First-principles data

With DFT (r2SCAN), we obtain for amorphous zirconium-titanium-aluminum (63 at.% Zr, 27 at.% Ti and 10 at.% Al) (remark: a learned potential made the glass) a states at Fermi level of 1.1 per eV per atom and a bare Sommerfeld coefficient of 3.1 ×10⁻⁴ k_B/K per atom.
Calculations on Mg₃Cu₂AgIn₃ [P-62m] with DFT (r2SCAN) yield an energy above hull of 83 meV/atom, a cohesive energy of 2.61 eV/atom, a states at Fermi level of 0.30 per eV per atom, an unenhanced Sommerfeld coefficient of 6.48 mJ/(mol K²) and a density of 6.39 g/cm³.
Calculations on Zr2V2CN3 [Cmmm] (on the lattice of Ti2V2CN3) with PBEsol+DMFT yield an electronic heat capacity coefficient γ of 13.672 mJ/(mol K²).
Calculations on Cm₂SiBr₂ [P-3m1] with r2SCAN+rVV10 yield an energy above hull of 8 meV/atom, a cohesive energy of 4.63 eV/atom, a states at Fermi level of 0.12 per eV per atom, an unenhanced Sommerfeld coefficient of 0.35 ×10⁻⁴ k_B/K per atom, a density of 7.58 g/cm³ and a net moment of 14 μB per formula unit.
Calculations on Sr₂InPbP [P2₁/m] with r2SCAN+rVV10 yield an energy above hull of 52 meV/atom, a cohesive energy of 3.47 eV/atom, a states at Fermi level of 0.03 per eV per atom, an unenhanced Sommerfeld coefficient of 0.40 mJ/(mol K²), a density of 5.39 g/cm³ and a formation energy with spin-orbit coupling of -0.840 eV/atom.
Calculations on Ta₅W₁₁ [Pm] with DFT (r2SCAN) yield an energy above hull of 26 meV/atom, a cohesive energy of 8.05 eV/atom, a states at Fermi level of 0.37 per eV per atom, an unenhanced Sommerfeld coefficient of 14.1 mJ/(mol K²), a density of 18.5 g/cm³ and a formation energy with spin-orbit coupling of -0.086 eV/atom.
With DFT (r2SCAN), we obtain for Nd₃Mn₄Sn₄ [Immm] an energy above hull of 0.0 meV/atom, a states at Fermi level of 0.52 per eV per atom, an unenhanced Sommerfeld coefficient of 13.6 mJ/(mol K²), a density of 7.16 g/cm³, a net moment without 4f moments of 0.00 μB per formula unit and a formation energy with spin-orbit coupling of -0.540 eV/atom.
With DFT (r2SCAN), we obtain for CrMn₃P₄ [Pm] an energy above hull of 13 meV/atom, a cohesive energy of 3.89 eV/atom, a states at Fermi level of 0.46 per eV per atom, an unenhanced Sommerfeld coefficient of 8.64 mJ/(mol K²) and a density of 5.11 g/cm³.
Calculations on amorphous Al₃₃.₈Ca₈.₅O₅₄.₈N₂.₉ with r2SCAN+rVV10 (remark: a learned potential made the glass) yield a vibrational entropy at 300 K of 1.79 k_B per atom and a zero-point energy of 85.7 meV/atom.
Calculations on CaMn₄P₂ [Cmmm] with DFT (r2SCAN) yield an energy above hull of 124 meV/atom, a cohesive energy of 3.69 eV/atom, a states at Fermi level of 0.38 per eV per atom, an unenhanced Sommerfeld coefficient of 6.30 mJ/(mol K²) and a density of 4.70 g/cm³.
Calculations on amorphous Si/Zr-doped Al₂O₃ (12 cation % Si and 12 cation % Zr) with r2SCAN+rVV10 (remark: a learned potential made the glass) yield a vibrational entropy at 300 K of 1.66 k_B per atom and a zero-point energy of 90.1 meV/atom.
Calculations on CuAl2-type iron digermanide (FeGe2) (+1.5% [001] uniaxial strain, lateral dimensions fixed) with PBEsol+DMFT yield an electronic heat capacity coefficient γ of 31.62 mJ/(mol K²).
Calculations on amorphous As30Ge30Te28Se12 with r2SCAN+rVV10 (remark: a learned potential made the glass) yield a vibrational entropy at 300 K of 4.99 k_B per atom and a zero-point energy of 25.4 meV/atom.
With r2SCAN, harmonic, we obtain for rock-salt TiC [Fm-3m] a ratio of the lowest phonon gap's upper edge to its lower (1 if there is no gap) by r2SCAN of 1.1, a zero-point energy by r2SCAN of 83.7 meV per atom, a vibrational entropy at 298 K by r2SCAN of 24.6 J/(mol K) and a harmonic heat capacity per volume at 298 K by r2SCAN of 2.776 MJ/(m³·K). Measurements on it find a standard entropy of 24.7 J/(mol K) (298 K).
Calculations on La₆NiIr₂ [P2₁/c] with DFT (r2SCAN) yield an energy above hull of 39 meV/atom, a cohesive energy of 5.21 eV/atom, a states at Fermi level of 1.02 per eV per atom, an unenhanced Sommerfeld coefficient of 21.69 mJ/(mol K²), a density of 7.77 g/cm³ and a formation energy with spin-orbit coupling of -0.480 eV/atom.
With DFT (r2SCAN), we obtain for Eu₂ZnCoO₂Se₂ [P3m1] an energy above hull of 37 meV/atom, a cohesive energy of 4.59 eV/atom, a states at Fermi level of 0.43 per eV per atom, an unenhanced Sommerfeld coefficient of 8.16 mJ/(mol K²) and a density of 6.66 g/cm³.
Calculations on LaMn₃Cr₄O₁₂ [Im-3] with r2SCAN+U yield a vibrational entropy (50 K) of 12 J/(mol K), a vibrational entropy (100 K) of 60 J/(mol K), a vibrational entropy (200 K) of 196 J/(mol K), a vibrational entropy (298 K) of 324 J/(mol K), a vibrational entropy (600 K) of 618 J/(mol K) and a vibrational entropy (1000 K) of 860 J/(mol K).
Calculations on YRu₂SiC [Cmcm] with a learned potential, harmonic, on a structure that the potential relaxed and DFT didn't yield a ratio of the lowest phonon gap's upper edge to its lower (1 if there is no gap) by a learned potential of 1.06, a zero-point energy by a learned potential of 53.2 meV per atom and a vibrational entropy at 298 K by a learned potential of 120.0 J/(mol K).
With PBEsol+DMFT, we obtain for α-MoB2 [P6/mmm] (-3% biaxial strain in the (11-20) plane) an electronic heat capacity coefficient γ of 3.639 mJ/(mol K²). When unstrained MoB2 (phase not stated) is measured, the Sommerfeld coefficient is 3.39 mJ/(mol K²).
Calculations on Tl₃NpV₂S₆ [C2/m] with DFT (r2SCAN) yield an energy above hull of 43 meV/atom, a cohesive energy of 4.27 eV/atom, a states at Fermi level of 0.35 per eV per atom, an unenhanced Sommerfeld coefficient of 10.0 mJ/(mol K²), a density of 6.93 g/cm³ and a formation energy with spin-orbit coupling of -1.089 eV/atom.
Calculations on LaIn2 [Imma] with DFT (r2SCAN) yield an isochoric heat capacity (50 K) of 42.3 J/(mol K), an isochoric heat capacity (100 K) of 63.6 J/(mol K), an isochoric heat capacity (200 K) of 71.7 J/(mol K), an isochoric heat capacity (298 K) of 73.5 J/(mol K), an isochoric heat capacity (600 K) of 74.4 J/(mol K) and an isochoric heat capacity (1000 K) of 74.7 J/(mol K).
Calculations on VFeGe [Ima2] with DFT (r2SCAN) yield an energy above hull of 56 meV/atom, a cohesive energy of 4.61 eV/atom, a states at Fermi level of 0.62 per eV per atom, an unenhanced Sommerfeld coefficient of 4.38 mJ/(mol K²) and a density of 7.51 g/cm³.
Calculations on Ga₂V₃O₈ [C2/c] with r2SCAN+U yield a vibrational entropy (50 K) of 8 J/(mol K), a vibrational entropy (100 K) of 40 J/(mol K), a vibrational entropy (200 K) of 127 J/(mol K), a vibrational entropy (298 K) of 211 J/(mol K), a vibrational entropy (600 K) of 400 J/(mol K) and a vibrational entropy (1000 K) of 556 J/(mol K).
Calculations on Pb2Ta2O7 [Cmc21] with r2SCAN, harmonic, at constant volume yield a harmonic heat capacity at 298 K by r2SCAN of 222 J/(mol K).
Calculations on Co₂PtPd [Pmmm] with PBEsol+DMFT yield an electronic heat capacity coefficient γ of 113.24 mJ/(mol K²).
With r2SCAN, harmonic, we obtain for HfCuAsSe [P3m1] (element: Cu) a ratio of the lowest phonon gap's upper edge to its lower (1 if there is no gap) by r2SCAN of 1.07, a zero-point energy by r2SCAN of 28.4 meV per atom, a vibrational entropy at 298 K by r2SCAN of 143.2 J/(mol K), a mean frequency of Cu's vibrations by r2SCAN of 151 cm⁻¹, a mean force constant of Cu by r2SCAN of 99 N/m and a root-mean-square displacement of Cu along one axis at 0 K by r2SCAN of 0.0457 Å.
Calculations on HfTiCN [I4₁md] with PBEsol+DMFT yield an electronic heat capacity coefficient γ of 2.904 mJ/(mol K²).
With DFT (r2SCAN), we obtain for FeNiIr4Ga2 [P4/mmm] an energy above hull of 8 meV/atom, a cohesive energy of 5.73 eV/atom, a states at Fermi level of 0.63 per eV per atom, an unenhanced Sommerfeld coefficient of 11.84 mJ/(mol K²), a density of 15.8 g/cm³ and a formation energy with spin-orbit coupling of -0.271 eV/atom.
With DFT (r2SCAN), we obtain for Sr₂Zn₅Al [Cmcm] an energy above hull of 62 meV/atom, a cohesive energy of 2.03 eV/atom, a states at Fermi level of 0.56 per eV per atom, an unenhanced Sommerfeld coefficient of 10.48 mJ/(mol K²) and a density of 5.01 g/cm³.
With DFT (r2SCAN), we obtain for Cu₃MnSe₂S₂ [C2] an energy above hull of 40 meV/atom, a cohesive energy of 3.65 eV/atom, a states at Fermi level of 0.53 per eV per atom, an unenhanced Sommerfeld coefficient of 10.00 mJ/(mol K²) and a density of 5.01 g/cm³.
With DFT (r2SCAN), we obtain for KPt₂S₃ [R-3m] a vibrational entropy (50 K) of 27.6 J/(mol K), a vibrational entropy (100 K) of 69.0 J/(mol K), a vibrational entropy (200 K) of 139.8 J/(mol K), a vibrational entropy (298 K) of 190.8 J/(mol K), a vibrational entropy (600 K) of 289.8 J/(mol K) and a vibrational entropy (1000 K) of 364.8 J/(mol K).
Calculations on RuTi2 [I4/mmm] with PET-OMAD-S (machine-learned potential) yield an entropy at 298.15 K of 82.20 J/(mol K).